Calculated properties

| crystal | space group | system | functional | result | experimental value |
|---|---|---|---|---|---|
| KNi3CrO8 | Cm, No. 8 | - | DFT (r2SCAN) | maximum local moment m_max 1.67 μ_B; magnetization 0.27 T; absolute spin polarisation at the Fermi level 100 %; energy advantage of parallel spin alignment over the best alternative arrangement 312 meV per magnetic atom | - |
| wurtzite AlN | - | 10 GPa | GW (G0W0@PBE) | calculated minimum vertical band gap 6.087 eV | AlN (2H, P63mc) at ambient pressure: band gap 6.2 eV (direct) |
| NaTcCl6 | R-3, No. 148 | - | r2SCAN+rVV10 | mean atomic volume 23.6 Å³/atom | - |
| zinc-blende BeSe | - | - | GW (G0W0@PBE) | calculated energy gap 3.80 eV | band gap 4.2 eV |
| NaLu2F7 | C2, No. 5 | - | DFT (r2SCAN) | crystallographic density Dx 6.86 g/cm3; energy relative to competing phases 37 meV atom⁻¹; atomization energy per atom 5.68 eV/atom | - |
| sinoite (Si2N2O) | - | - | PBE0@PBE | calculated minimum vertical band gap 7.258 eV | - |
| bcc Mo | - | (001)-plane biaxial strain: +0.8% | DFT (PBEsol) | crystallographic density Dx 10.29 g/cm3; avg. NN distance rNN 2.720 Å; shortest center-to-vertex distance in the Mo coordination polyhedron 2.720 Å; longest Mo bond length in the first coordination shell 2.720 Å; εzz (z normal to the (001) plane) -0.507 % | unstrained Mo (Im-3m): density 10.22 g/cm³ (at STP) |
| chalcopyrite Ga2PAs | I-42d | - | DFT (PBEsol) | crystallographic density Dx 4.779 g/cm3; avg. NN distance rNN 2.381 Å; a-axis length 5.547 Å; unit cell dimension c 11.08 Å; average distance from the Ga site to its 4 nearest neighbors 2.402 Å | - |
| CaZn2P2 | P-3m1, No. 164 | - | r2SCAN, of the electrons alone, at long wavelengths | optical birefringence 0.059; index of refraction 3.106 | - |
| CaTh3Ni4 | Pmmn, No. 59 | non-spin-polarized | r2SCAN+rVV10 | mean atomic volume 21.3 Å³/atom | - |
| Hf4CN3 | Pm-3m | - | DFT (PBEsol) | mean atomic volume 11.6 Å³/atom | - |
| ceria (CeO2) | Fm-3m, No. 225 | - | SevenNet-0 (machine-learned potential) | mean atomic volume 13.6 Å³/atom | volume 13.20 Å³/atom (diffraction) |
| HgIBr | Pmmn | interstitial H | the study of a defect (r2SCAN+rVV10, against HSE06's band edges) | ΔHf of the defect at EF = E_VBM + Eg/2 in its most favorable growth limit 0.99 eV | - |
| In2SeS | P-3m1, No. 164 | - | PBE+D2 | reciprocal of the direction-averaged inverse hole effective mass 0.184 m₀ | - |
| wurtzite GaP | P63mc | (11-20) surface, 7.8 Å film | revPBE | surface electron affinity χ 3.70 eV | GaP (F-43m): surface electron affinity 3.7 eV |
| HfTe3 | Cmcm, No. 63 | - | r2SCAN, from the optical spectrum | plasma frequency of the conduction electrons 5.11 eV | - |
| L12 ZrAl3 | - | - | DFT (r2SCAN) | ρ(300 K) 10.1 μΩ·cm | ZrAl3 (I4/mmm): resistivity 17 μΩ cm (293 K) |
| Na3Mg2NbO6 | C2/m | - | hybrid DFT (HSE06) | calculated Eg^dir 5.39 eV | - |
| ZrSiO4 | I41/amd, No. 141 | - | DFT (r2SCAN) | crystallographic density Dx 4.63 g/cm3; energy relative to competing phases -40 meV atom⁻¹; atomization energy per atom 7.04 eV/atom | density 4.7 g/cm³ (zircon, mineral) |
| GaAl2SbAs2 | I-4m2, No. 119 | - | DFT (PBEsol) | lowest optical phonon frequency at Γ (imaginary shown as negative) 63.78 cm-1 | - |
| MgZnSSe | P3m1 | at 3 GPa | SevenNet-0 (machine-learned potential) | mean atomic volume 22.3 Å³/atom | - |
| KCu3O4 | P4/mmm, No. 123 | - | r2SCAN+rVV10 | energy advantage of parallel spin alignment over the best alternative arrangement -98 meV per magnetic atom | - |
| ScAuGe | P63mc, No. 186 | 10 GPa | DFT (PBEsol) | orientationally averaged unscreened plasma frequency 1.849 eV; in-plane Drude plasma frequency 2.017 eV; unscreened plasma frequency along c 1.455 eV; in-plane ρ0 × λ (⊥ c) 55.18 10⁻¹⁶ Ω m² | - |
| NbAs2 | C2/m | - | a learned potential, quasi-harmonic to first order, on a structure that the potential relaxed and DFT didn't | average linear thermal expansion coefficient at 300 K (machine-learning potential) 6.7 ×10⁻⁶ K⁻¹; average linear CTE (300–1000 K, MLIP) 7.1 ×10⁻⁶ K⁻¹; average Grüneisen parameter at 300 K from a machine-learning potential 1.28; thermal pressure coefficient at 300 K from a machine-learning potential 2.74 MPa/K | - |